DFT results

## LaBr₂ [R3m], (0001)-plane biaxial strain: +2.4%
r2SCAN+D3(BJ) results
unit-cell parameter a: 4.208 Å
lattice parameter c: 20.41 Å
density: 4.754 g cm⁻³
average nearest-neighbor distance ⟨dNN⟩: 3.061 Å
shortest Br–neighbor distance in the first coordination shell: 3.061 Å
longest Br bond length in the first coordination shell: 3.062 Å

## GaGe2Sb [I-42d], at 6 GPa
DFT (r2SCAN) results
unit-cell parameter a: 5.752 Å
lattice parameter c: 11.56 Å
density: 5.848 g cm⁻³
average nearest-neighbor distance ⟨dNN⟩: 2.448 Å
shortest Sb–neighbor distance in the first coordination shell: 2.600 Å
longest Sb bond length in the first coordination shell: 2.600 Å

## GaHf₂Sb₃ [P4̄m2], under an applied pressure of 3 GPa
DFT (r2SCAN) results
unit-cell parameter a: 3.873 Å
lattice parameter c: 8.605 Å
density: 10.19 g cm⁻³
average nearest-neighbor distance ⟨dNN⟩: 2.874 Å
shortest Hf–neighbor distance in the first coordination shell: 2.941 Å
longest Hf bond length in the first coordination shell: 3.055 Å
lab value: GaHf2Sb3 (P-4m2) at ambient pressure: a = 3.898, c = 8.627 Å (X-ray powder diffraction)

## Sn₅Mg₂S₅Se₂ [R3m], (101̄0)-plane biaxial strain: -2.4%
DFT (r2SCAN) results
unit-cell parameter a: 4.068 Å
lattice parameter c: 68.50 Å
density: 4.993 g cm⁻³
average nearest-neighbor distance ⟨dNN⟩: 2.787 Å
shortest Sn–neighbor distance in the first coordination shell: 2.839 Å
longest Sn bond length in the first coordination shell: 2.950 Å

## AgRhTe₄ [P2/m]
DFT (r2SCAN) results
unit-cell parameter a: 5.301 Å
b-axis lattice constant: 4.084 Å
lattice parameter c: 7.518 Å

## MgSrGe [Pnma]
DFT (r2SCAN) results
unit-cell parameter a: 7.841 Å
b-axis lattice constant: 4.608 Å
lattice parameter c: 8.558 Å
lab value: a = 7.8, b = 4.56, c = 8.55 Å (on the paper's own axes)

## MoHgO₄ [C2/c]
DFT (r2SCAN) results
unit-cell parameter a: 11.37 Å
b-axis lattice constant: 6.108 Å
lattice parameter c: 5.142 Å
density: 7.238 g cm⁻³
average nearest-neighbor distance ⟨dNN⟩: 1.852 Å
∠(a, c) of the conventional cell: 112.1 deg
lab value: a = 11.282, b = 6.055, c = 5.154 Å (structure determination, on the paper's own axes)

## Ta₂ZrHfSi₂ [I4mm]
DFT (r2SCAN) results
unit-cell parameter a: 3.831 Å
lattice parameter c: 14.65 Å
density: 10.62 g cm⁻³
average nearest-neighbor distance ⟨dNN⟩: 2.739 Å

## NbGe [Immm], uniaxial [100] strain of -0.75%
DFT (r2SCAN) results
unit-cell parameter a: 3.402 Å
b-axis lattice constant: 5.203 Å
lattice parameter c: 7.935 Å
density: 7.827 g cm⁻³
average nearest-neighbor distance ⟨dNN⟩: 2.579 Å
shortest Ge–neighbor distance in the first coordination shell: 2.479 Å

## α-Na₃PS₄
rev-vdW-DF2 results
unit-cell parameter a: 6.918 Å
lattice parameter c: 7.051 Å
lab value: a = 6.956, c = 7.088 Å (tetragonal, powder XRD)

## Bi₂MgO₆ [P4₂/mnm]
hybrid DFT (HSE06) results
unit-cell parameter a: 4.831 Å
lattice parameter c: 9.681 Å
density: 7.912 g cm⁻³
average nearest-neighbor distance ⟨dNN⟩: 2.082 Å
separation of the closest pair of atoms: 2.079 Å
lab value: a = 4.826, c = 9.719 Å (trirutile, X-ray diffraction)

## MgZn2-type Mn₂Hf
revPBE+D3 results
unit-cell parameter a: 4.853 Å
lattice parameter c: 8.067 Å
lab value: a = 4.995, c = 8.213 Å (diffraction)